Simulation summary

When alpha-NbO(PO4) is calculated with r²SCAN, the ΔE_f is -2.69 eV atom⁻¹. We ran r²SCAN on WTiC2 (P-4m2) and found that its theoretical density is 8.227 g/cc, its average nearest-neighbor distance is 2.017 angstrom, its unit-cell edge length a is 3.306 angstrom, its unit-cell parameter c is 4.721 angstrom and its average distance from the Ti site to its 4 nearest neighbors is 2.062 angstrom. When Cs2ReI6 (Fm-3m) is calculated with r2SCAN+rVV10, the theoretical density is 5.44 g/cc, the energy relative to competing phases is -49 meV/atom and the cohesive energy E_c is 2.93 eV atom⁻¹. We ran r²SCAN on In (I4/mmm) and found that its V/N is 26.3 A^3/atom. In experiments on it, the volume is 25.49 Å³/atom (diffraction).